Calculated properties

When BaCoCuO5Y (P4mm) is calculated with r2SCAN+rVV10, the formation energy is -2.36 eV/atom.
When AgLaNb4O12 (P2) is calculated with at 0 K, r2SCAN, the largest clamped Pockels coefficient r is 38.50 pm/V, the clamped n³r in the best direction is 493.5 pm/V and the largest clamped n³r over the permittivity along the field is 7.48 pm/V.
We ran DFT-r2SCAN on B2HLiNb (Pmmn) and found that its bulk modulus is 101 GPa.
When As2CaK2 (Immm) is calculated with DFT-HSE06, the calculated least direct gap is 0.63 eV.
We ran VASP (PBEsol with hybrid band edges) on Mg-doped CuGaSe2 (10^19 cm⁻³) grown at 400 °C with an anion share of 1 and a Cu share of 0.1 and found that its log10 of the holes per cm³ is 16.03.
We ran DFT-r2SCAN on kagome CoSn and found that its density is 8.85 g/cm³.
We ran r2SCAN+U on O1-nickel dioxide and found that its formation energy is -0.69 eV/atom.
When LiCo2FeS4 (C2) (transition: Néel) is calculated with r2SCAN linear response, Monte Carlo, the Néel temperature by linear response is 531 K.
We ran HSEsol on Na2BeAs2 (P-421m) and found that its magnetic moment is 0.00 μB/atom.
We ran DFT-r2SCAN on H6NaSr2Tc (Fm-3m) and found that its volume is 12.0 Å³/atom.
When Cs3CuS4Ti (C2) (temperature: 300) is calculated with DFT-r2SCAN, the lattice thermal conductivity in its best direction at 300 K by the Boltzmann equation in r2SCAN is 0.70 W/(m K), the lattice thermal conductivity in its worst direction at 300 K by the Boltzmann equation in r2SCAN is 0.25 W/(m K), the ratio of the best direction's lattice thermal conductivity to the worst's at 300 K by the Boltzmann equation in r2SCAN is 2.86, the mean lattice thermal conductivity with one isotope of each element at 300 K by the Boltzmann equation in r2SCAN is 0.45 W/(m K), the mean width of the phonons, as a share of their frequency, in r2SCAN at 300 K is 4.9 % and the share of the lattice thermal conductivity that is tunnelling between modes in r2SCAN at 300 K is 20 %.
When a freestanding sheet of copper indium telluride (CuInTe2) (P-4m2) (N = 2 layers) is calculated with PBE+D3(BJ), the cleavage energy is 0.49 J/m2.
When Sc7GaN8 (R-3m) is calculated with PET-OMat-S (machine-learned potential), the lowest optical phonon at the zone centre (negative if imaginary) is 70.34 cm⁻¹.
We ran RPBE on the (001) facet of As3Rh3Ti2V (I-4m2) and found that its adsorption energy of OH by RPBE is -1.00 eV.
We ran DFT-r2SCAN on BaMgZnSb2 (I-4m2) and found that its formation energy is -0.78 eV/atom.
We ran r2SCAN+rVV10 on BaKNa3P2 (R3m) and found that its density is 2.70 g/cm³, its energy above competing phases is 48 meV/atom and its cohesive energy is 2.58 eV/atom.
We ran DFT-r2SCAN on CdOZr3 (Pm-3m) and found that its density is 7.40 g/cm³, its energy above competing phases is 87 meV/atom, its cohesive energy is 5.36 eV/atom and its states at Fermi level is 0.98 per eV per atom.
When MoP3TaW (P-6) is calculated with PET-OMAD-S (machine-learned potential), the elastic constant C44 is 184.2 GPa, the Poisson's ratio (Hill average) is 0.277, the longitudinal speed of sound in a polycrystal is 5.935 km/s, the transverse speed of sound in a polycrystal is 3.298 km/s and the elastic Debye temperature is 447.8 K.
We ran r2SCAN+U on Li4NiSbO6 (C2) and found that its density is 4.67 g/cm³ and its energy above competing phases is 0 meV/atom.
We ran DFT-r2SCAN on Y2PdGe3 (P6/mmm) and found that its share of sunlight that a flat surface absorbs is 50 %, its plasmonic quality −ε1/ε2 at 300 nm is 0.25, its reflectance at 300 nm is 49 %, its transmittance of daylight through a film 10 nm thick is 21 % and its contrast of the reflectance between polarisations at 300 nm is 14 points.
We ran DFT (LDA) on Li2PdSb (F-43m) and found that its calculated band gap is 0.00 eV.
We ran r2SCAN+rVV10 on As3Mn8Na3Te5 (Pmm2) and found that its density is 4.74 g/cm³, its energy above competing phases is 53 meV/atom and its cohesive energy is 3.37 eV/atom.
We ran r2SCAN+U on cerium phosphate (CePO4) (I-42m) and found that its volume is 13.4 Å³/atom. When CePO4 (P21/c) is measured, the volume is 12.48 Å³/atom (diffraction).
When Cs3KHBr5 (P63/m) is calculated with DD-RSH-CAM with spin-orbit coupling, the calculated excess of the least direct gap over the band gap by DD-RSH-CAM is 0.00 eV.